DFT results

* WN2 [Fd-3m]: r²SCAN shifted to the HSE06 gap refractive index extrapolated to infinite wavelength 2.77, optical permittivity ε$_{opt}$ 7.68, refractive index at a wavelength of 589 nm 3.49, direct-transition absorption onset at α = 1 × 10⁴ cm⁻¹ 1.41 eV, computed absorption edge offset above E$_{g}$ 0.01 eV, direct-transition absorption onset at α = 10 × 10⁴ cm⁻¹ 1.83 eV
* ZrTaV$_{2}$Ge$_{2}$ (zirconium tantalum vanadium germanide) [P4mm]: DFT-r2SCAN bulk modulus B 164 GPa
* Ag$_{3}$BiS$_{3}$ (silver bismuth sulfide) [R3c]: HSE06 with spin–orbit coupling relaxation-time-normalized electrical conductivity of the undoped crystal at 900 K 0.0024 ×10¹⁸ per Ω m s
* Y$_{3}$CuO$_{6}$ (yttrium copper oxide) [P-1], positive charge carriers (holes): HSE06 with spin–orbit coupling Seebeck coefficient at 300 K and a carrier concentration of 1e+18 cm⁻³ 697 μV/K, Seebeck coefficient at 300 K and a carrier concentration of 1e+19 cm⁻³ 499 μV/K, Seebeck coefficient at 300 K and a carrier concentration of 1e+20 cm⁻³ 300 μV/K, Seebeck coefficient at 300 K and a carrier concentration of 1e+21 cm⁻³ 100 μV/K
* FeIr7 [Fm-3m], at 5 GPa: DFT-HSE06 (remark: not the ground state) min. optical phonon freq. at Γ (imag. as negative) 103.2 cm⁻¹
* C$_{15}$H$_{18}$BrNO$_{3}$ [P2$_{1}$]: r²SCAN+rVV10 electric field gradient V$_{zz}$ at N -3.29 ×10²¹ V/m², N-site field-gradient asymmetry parameter 0.05, size of the N NMR quadrupolar coupling C$_{Q}$ 1.63 MHz, max. NQR freq. (N) 1.24 MHz, electric field gradient V$_{zz}$ at Br 73.7 ×10²¹ V/m², Br-site field-gradient asymmetry parameter 0.11
* Ca-Zn-In compound Ca$_{5}$Zn$_{4}$In [P4/mmm]: DFT-r2SCAN plasma frequency ω$_{p}$ 5.66 eV, √⟨v_F²⟩ 7.36 ×10⁵ m/s, resistivity–mean free path product (ρλ) 12.2 ×10⁻¹⁶ Ω m², minimum plasma frequency 5.24 eV, max. plasma freq. 5.86 eV, product of bulk resistivity and mean free path (ρ$_{0λ}$) along the optimal axis 11.3 ×10⁻¹⁶ Ω m²
* OsOF$_{3}$ [Cmcm]: r²SCAN+rVV10 computed lowest direct bandgap 1.14 eV, computed band gap in the presence of spin-orbit coupling 0.77 eV
* Y$_{6}$InSi$_{2}$Te$_{3}$ [C2/m]: r²SCAN+rVV10 electric field gradient V$_{zz}$ at In 12.3 ×10²¹ V/m², In-site field-gradient asymmetry parameter 0.91, size of the In NMR quadrupolar coupling C$_{Q}$ 230 MHz, max. NQR freq. (In) 35.6 MHz, electric field gradient V$_{zz}$ at Si 0.45 ×10²¹ V/m², Si-site field-gradient asymmetry parameter 0.16
* Y$_{2}$RuSi$_{2}$ (yttrium ruthenium silicide) [C2/m]: DFT-r2SCAN Ru–Si nearest-neighbor distance 2.39 Å, smallest silicon–silicon separation d$_{min}$ 2.52 Å, Y–Si nearest-neighbor distance 2.91 Å
* Cu$_{3}$AlTe$_{4}$ (copper aluminum telluride) [P-43m], point defect Co$_{\mathrm{Al}}$, 1 in 4: DFT (LDA) (remark: doubtful: it includes the strain energy of another functional's geometry) substitution energy E$_{sub}$ 1.38 eV
* Mg2Ge0.886Si0.114 [Fm-3m], random alloy: DFT-r2SCAN ΔE$_{f}$ -0.34 eV per atom
* Li2CdSnSe2Te2 [C2]: DFT-r2SCAN (remark: without LO-TO splitting) ω$_{max}$(Γ) 346 cm⁻¹
* corundum-type dititanium trioxide [R-3c]: r²SCAN+rVV10 magnetic moment per atom 0.00 μB/atom
* Ca-Ir-Ga-Al compound CaIrGaAl [Cmc2$_{1}$]: DFT-r2SCAN Ir–Al nearest-neighbor distance 2.51 Å, Ir–Ga nearest-neighbor distance 2.54 Å, Ca–Ir nearest-neighbor distance 2.90 Å
* amorphous Sm0.7Zn0.3O1.35 on 4H-SiC: r²SCAN with hybrid band edges (remark: a learned potential made the glass; this method failed a lab check: barrier for electrons; 4f levels left out) conduction band offset (Sm$_{0.7}$Zn$_{0.3}$O$_{1.35}$ minus 4H-SiC) -0.752 eV
* Pt3In2Sb [Cmcm]: r²SCAN+rVV10 V/N 20.1 A^3/atom
* ZnCr$_{2}$TiO$_{6}$ (zinc chromium titanium oxide) [R3]: r²SCAN with spin–orbit coupling spin magnetisation 0.70 T
* BaSn$_{2}$Ge$_{2}$ (barium tin germanide) [I4/mmm]: DFT-HSE06 V/N 28.6 A^3/atom
* zinc molybdenum oxide [C2/c], electron transport: HSE06 with spin–orbit coupling (S²σ/τ)_max at T = 300 K 8.8 ×10¹⁰ W/(m K² s), (S²σ/τ)_max at T = 600 K 20 ×10¹⁰ W/(m K² s), (S²σ/τ)_max at T = 900 K 28 ×10¹⁰ W/(m K² s)
* Cs$_{6}$Au$_{4}$BrCl [I4/mmm]: r²SCAN+D3(BJ) directionally averaged hole effective mass (harmonic mean) 0.403 m_e, ω$_{max}$(Γ) of the simulation cell 109.6 cm⁻¹
* PdPt2Si4 [R-3m], on the lattice of PdNi2Si4: DFT-PBEsol average DOS within approximately ±0.2 eV of the Fermi level 0.263 states/eV per atom
* C14H17BF2N4 [P-1]: r²SCAN with spin–orbit coupling spin splitting of the valence band 0.00 meV, valence-band spin-splitting strength α$_{v}$ 0.00 eV Å, magnitude of the conduction-band spin splitting 0.00 meV, linear spin-splitting coefficient of the conduction band 0.00 eV Å
* Cs$_{2}$InSb$_{2}$ (cesium indium antimonide) [Pnma]: DFT-HSE06 computed band-gap energy 1.26 eV
* rock-salt titanium(III) nitride [Fm-3m]: DFT-r2SCAN average Bader volume per Ti atom 7.7 Å³, average Bader volume per N atom 11.3 Å³
* TiGe$_{2}$O$_{6}$ [C2/c]: r²SCAN+U V/N 12.9 A^3/atom
* CoPdPt4 [P4/mmm]: DFT-r2SCAN Co-site μ$_{spin}$ magnitude (incl. SOC) 2.24 μB, Pd-site μ$_{spin}$ magnitude (incl. SOC) 0.25 μB, total spin magnetic moment with spin-orbit coupling 3.43 μB per formula unit
* Sc-Pd-Sn compound Sc$_{2}$Pd$_{4}$Sn$_{3}$ [P-3m1]: DFT-r2SCAN plasma frequency ω$_{p}$ 3.64 eV, √⟨v_F²⟩ 4.72 ×10⁵ m/s, resistivity–mean free path product (ρλ) 19.2 ×10⁻¹⁶ Ω m², minimum plasma frequency 3.20 eV, max. plasma freq. 3.83 eV, product of bulk resistivity and mean free path (ρ$_{0λ}$) along the optimal axis 17.9 ×10⁻¹⁶ Ω m²
* Ge$_{2}$Te$_{3}$ [C2]: r²SCAN+rVV10 crystallographic density D$_{x}$ 5.19 g/cm³, E$_{hull}$ (compound itself excluded from the hull) 27 meV atom⁻¹, cohesive energy (E$_{coh}$) 3.15 eV per atom
* Fr$_{3}$LuF$_{6}$ (francium lutetium fluoride) [I4/m]: DFT-r2SCAN splitting of the top two valence bands 0.00 eV
* cerium nickel borocarbide [I4/mmm]: DFT-r2SCAN cerium 5d density of states at the Fermi energy per eV per cerium atom 0.59, cerium 4f density of states at the Fermi energy per eV per cerium atom 1.43, nickel 3d density of states at the Fermi energy per eV per nickel atom 0.61, boron 2p density of states at the Fermi energy per eV per boron atom 0.23, carbon 2p density of states at the Fermi energy per eV per carbon atom 0.086
* ilmenite-type calcium metastannate, point defect Cu$_{\mathrm{Sn}}$, 1 in 6: rev-vdW-DF2 computed widest gap in the density of states around E$_{F}$ 2.077 eV, computed energy of the lowest unoccupied state relative to the highest occupied state 0.000 eV; vs observed: undoped CaSnO3 (R-3): band gap = 4.4 eV (powder, optical absorption)